Computed values

crystal & symmetry & system & functional & remark & result & experimental value \\
\hline
KZrVF7 & Pnna & - & r²SCAN+U & without LO-TO splitting & top zone-centre optical mode 602 1/cm & - \\
Zr4NiGa & I422 & - & MACE-MPA-0 (machine-learned potential) & - & Voigt–Reuss–Hill shear modulus 32.07 GPa; Hill-averaged Young's modulus 87.03 GPa; elastic stiffness c11 139.2 GPa; elastic stiffness c12 97.47 GPa; elastic stiffness c13 76.98 GPa; elastic stiffness c33 134.1 GPa & - \\
Ce2SnAt2 & R-3m & - & r²SCAN+rVV10 & - & calculated min. direct gap 0.45 eV & - \\
Bi2(SO4)(TeO3)2 & C2/c & substitutional nitrogen on the oxygen site (NO), Wyck. 8f, x/a = 0.2, y/b = 0.39, z/c = 0.01 & r²SCAN with HSE06 band edges & further charges may be stable & ZPL energy for electron capture by the +3 charge state 3.14 eV; reorganization energy for electron capture by the q = +3 defect 1.44 eV; mean energy of the phonons coupled to electron capture by a center of charge +3 85 meV; classical activation energy for non-radiative electron capture by a centre of charge +3 0.50 eV; PL peak position for radiative electron capture by the +3 charge state 1.70 eV; free-to-bound emission linewidth at 300 K (electron capture in charge state +3) 0.85 eV & - \\
SrMoSiO6 & P1 & - & r2SCAN & - & density 4.04 g/cm3; formation energy ΔE_cp relative to the most competing phases 52 meV atom⁻¹; E_coh per atom 6.04 eV atom⁻¹ & - \\
Ba4GeBi & C2/c & - & r2SCAN & - & total spin mag. moment incl. SO coupling 0.88 μB per formula unit & - \\
Ti5Se4 (100) [I4/m] on AlGaN2 (010) [Pmc21] [wurtzite (10-10)] & - & - & r²SCAN+rVV10 with HSE06 band edges & this method failed a lab check: a barrier's change between two metals on one substrate & Φ_Bn 2.13 eV; Φ_Bp 2.26 eV & - \\
YScZrO5 & P-1 & - & r2SCAN & - & calculated band gap 4.34 eV & - \\
Ac6NpO12 & R-3 & - & r²SCAN+U & - & V_zz(Ac) -38.2 ×10²¹ V/m²; actinium electric field gradient (EFG) asymmetry parameter 0.68 & - \\
Ti8ON3 & P2/m & - & r2SCAN & - & bulk modulus 207 GPa & - \\
Ba3FeBi2O9 & P-3m1 & +2.25% shear strain between [11-20] and [1-100] & r2SCAN & - & calculated band gap 0.00 eV & - \\
MgCdS2 & R3m & - & HSE06 & - & calculated band gap 2.97 eV & - \\
Sr2Ca6Ir & Fm-3m & - & r2SCAN & metallic, and in good metals electrons carry most of the heat & electronic thermal conductivity κ_e at 300 K estimated using the Wiedemann-Franz law 29 W/m·K; Pugh's ratio B/G 1.72; longitudinal sound velocity v_L 3.30 km s⁻¹; transverse sound velocity 1.89 km s⁻¹; average acoustic velocity 2.10 km s⁻¹; Debye temperature θ_D 180 K; lower limit of lattice thermal conductivity 0.33 W/m·K & - \\
HfTe5 & Cmcm & temperature: 300 & Boltzmann equation in PET-MAD, on a structure that the potential relaxed and DFT didn't & without scattering by electrons & lattice thermal conductivity along the b axis at 300 K from the Boltzmann transport equation with a machine-learning potential 0.26 W/m·K; lattice thermal conductivity κ_L in the c direction at 300 K from the phonon BTE with a machine learning interatomic potential 1.45 W/m·K & thermal conductivity = 0.41 W/(m K) (single crystal, along b, 295 K, time-domain thermoreflectance) \\
alpha-BeSO4 & - & - & HSE06 & - & calculated band gap 9.25 eV & - \\
VRuIr2 & P4/mmm & - & r2SCAN & - & plasma frequency 6.10 eV; r.m.s. Fermi speed 5.48 ×10⁵ m/s; product of electrical resistivity ρ and carrier mean free path λ 7.67 ×10⁻¹⁶ Ω m²; minimum plasma frequency 5.98 eV; highest plasma frequency ω_p in any direction 6.33 eV; resistivity scaling figure of merit ρλ for the best axis 7.15 ×10⁻¹⁶ Ω m² & - \\